Calculated properties

crystal  space group  experimental value  theory  remark  result
MgIrO4  Pnc2, #30  -  hybrid DFT (HSE06)  -  high-frequency dielectric constant ε∞ 11.7; refractive index 3.42; linear birefringence 1.151; sub-gap reflectivity R 0.300; electronic polarizability volume 11.9 Å³ per formula unit
Li2NiO3  C2/m  -  r2SCAN+U  -  high-frequency dielectric constant ε∞ 6.59; ionic part of the relative permittivity 9.21; refractive index 2.57; linear birefringence 0.611; sub-gap reflectivity R 0.193; electronic polarizability volume 7.34 Å³ per formula unit
BaPtSbO6  P312  -  hybrid DFT (HSE06)  -  high-frequency dielectric constant ε∞ 4.50; refractive index 2.12; linear birefringence 0.415; sub-gap reflectivity R 0.129; electronic polarizability volume 18.1 Å³ per formula unit
Rb2Ca2Si3O9  Pc  -  DFT (r2SCAN)  -  high-frequency dielectric constant ε∞ 2.49; ionic part of the relative permittivity 4.22; refractive index 1.58; linear birefringence 0.011; sub-gap reflectivity R 0.050; electronic polarizability volume 20.5 Å³ per formula unit
CsMnBi  P4/nmm  -  r2SCAN+rVV10 and PBEsol+U  -  high-frequency dielectric constant ε∞ 9.94; ionic part of the relative permittivity 2.85; refractive index 3.15; linear birefringence 0.712; sub-gap reflectivity R 0.269; electronic polarizability volume 18.8 Å³ per formula unit
betaII-lithium manganese orthosilicate  -  -  r2SCAN+U and HSE06  -  high-frequency dielectric constant ε∞ 2.84; ionic part of the relative permittivity 3.56; refractive index 1.68; linear birefringence 0.045; sub-gap reflectivity R 0.065; electronic polarizability volume 7.60 Å³ per formula unit
Ba4BiPO  I4mm  -  r2SCAN and r2SCAN+rVV10  -  high-frequency dielectric constant ε∞ 8.02; ionic part of the relative permittivity 24.8; refractive index 2.83; linear birefringence 0.088; sub-gap reflectivity R 0.229; electronic polarizability volume 40.5 Å³ per formula unit
ZrCl4 (zirconium(IV) chloride)  P2/c, #13  -  r2SCAN and r2SCAN+rVV10  -  high-frequency dielectric constant ε∞ 3.27; ionic part of the relative permittivity 2.66; refractive index 1.81; linear birefringence 0.116; sub-gap reflectivity R 0.083; electronic polarizability volume 14.0 Å³ per formula unit
NiGa2GeO6  C2/c, #15  -  hybrid DFT (HSE06)  -  high-frequency dielectric constant ε∞ 3.74; refractive index 1.93; linear birefringence 0.044; sub-gap reflectivity R 0.101; electronic polarizability volume 11.8 Å³ per formula unit
TiV3O8  Cc, #9  -  hybrid DFT (HSE06)  -  high-frequency dielectric constant ε∞ 5.33; refractive index 2.31; linear birefringence 0.095; sub-gap reflectivity R 0.156; electronic polarizability volume 19.6 Å³ per formula unit
SrSn4Se5  Immm, #71  -  r2SCAN and r2SCAN+rVV10  has imaginary modes  high-frequency dielectric constant ε∞ 22.6; refractive index 4.75; linear birefringence 1.137; sub-gap reflectivity R 0.425; electronic polarizability volume 58.1 Å³ per formula unit; largest ωLO among the polar modes 188 cm-1
BaCaVO(PO4)2  P21/c, #14  -  hybrid DFT (HSE06)  -  high-frequency dielectric constant ε∞ 2.98; refractive index 1.73; linear birefringence 0.024; sub-gap reflectivity R 0.071; electronic polarizability volume 17.3 Å³ per formula unit
walstromite (BaCa2Si3O9)  -  refractive index 1.668 (single crystal, at 589 nm, along c)  hybrid DFT (HSE06)  -  high-frequency dielectric constant ε∞ 2.79; refractive index 1.67; linear birefringence 0.019; sub-gap reflectivity R 0.063; electronic polarizability volume 17.8 Å³ per formula unit
SrMgCr(PO4)2  P-1, #2  -  hybrid DFT (HSE06)  -  high-frequency dielectric constant ε∞ 2.85; refractive index 1.69; linear birefringence 0.033; sub-gap reflectivity R 0.065; electronic polarizability volume 14.0 Å³ per formula unit
CaAg6F8  R-3, #148  -  DFT (r2SCAN)  -  high-frequency dielectric constant ε∞ 3.55; ionic part of the relative permittivity 11.7; refractive index 1.88; linear birefringence 0.003; sub-gap reflectivity R 0.094; electronic polarizability volume 24.0 Å³ per formula unit
Mn(AsF6)2 (manganese(II) hexafluoroarsenate)  I-42d, #122  -  hybrid DFT (HSE06)  -  high-frequency dielectric constant ε∞ 1.91; refractive index 1.38; linear birefringence 0.016; sub-gap reflectivity R 0.026; electronic polarizability volume 11.9 Å³ per formula unit
monoclinic terbium oxyhydroxide  -  -  DFT (r2SCAN)  -  high-frequency dielectric constant ε∞ 3.53; refractive index 1.88; linear birefringence 0.071; sub-gap reflectivity R 0.093; electronic polarizability volume 4.90 Å³ per formula unit; largest ωLO among the polar modes 3812 cm-1
Al2Se3 (aluminium selenide)  Cc, #9  -  DFT (r2SCAN)  -  high-frequency dielectric constant ε∞ 5.34; ionic part of the relative permittivity 3.06; refractive index 2.31; linear birefringence 0.056; sub-gap reflectivity R 0.157; electronic polarizability volume 17.9 Å³ per formula unit
LaIrSbO6  P312  -  PBEsol+U  -  high-frequency dielectric constant ε∞ 5.88; ionic part of the relative permittivity 9.71; refractive index 2.42; linear birefringence 0.384; sub-gap reflectivity R 0.173; electronic polarizability volume 18.4 Å³ per formula unit
SrDy2Al2O7  I4/mmm, #139  -  DFT (r2SCAN)  -  high-frequency dielectric constant ε∞ 3.83; ionic part of the relative permittivity 19.1; refractive index 1.96; linear birefringence 0.007; sub-gap reflectivity R 0.105; electronic polarizability volume 15.4 Å³ per formula unit
Pb5Zr3Ti2O15 (PZT 60/40)  Cmm2, #35  PbZr0.6Ti0.4O3 (alloy, R3m): refractive index 2.45 (film, at 800 nm, ellipsometry)  DFT (r2SCAN)  has imaginary modes  high-frequency dielectric constant ε∞ 5.76; refractive index 2.40; linear birefringence 0.067; sub-gap reflectivity R 0.169; electronic polarizability volume 51.0 Å³ per formula unit; largest ωLO among the polar modes 790 cm-1
ZnO (zinc(II) oxide)  P3m1, #156  ZnO (2H, P63mc): electronic permittivity 3.72; ZnO (P63mc): refractive index 2.029 (at 589 nm); ZnO (zincite, P63mc): size of the birefringence 0.016 (at 589 nm, natural crystal, 99.63% ZnO)  hybrid DFT (HSE06)  -  high-frequency dielectric constant ε∞ 3.75; refractive index 1.94; linear birefringence 0.011; sub-gap reflectivity R 0.102; electronic polarizability volume 2.70 Å³ per formula unit
Ba2VS3F2  Pnma, #62  -  r2SCAN and HSE06  -  high-frequency dielectric constant ε∞ 4.25; ionic part of the relative permittivity 5.79; refractive index 2.06; linear birefringence 0.139; sub-gap reflectivity R 0.120; electronic polarizability volume 22.9 Å³ per formula unit
GeAsTe3  P-31m, #162  -  r2SCAN and r2SCAN+rVV10  -  high-frequency dielectric constant ε∞ 19.7; ionic part of the relative permittivity 50.4; refractive index 4.44; linear birefringence 1.442; sub-gap reflectivity R 0.400; electronic polarizability volume 31.3 Å³ per formula unit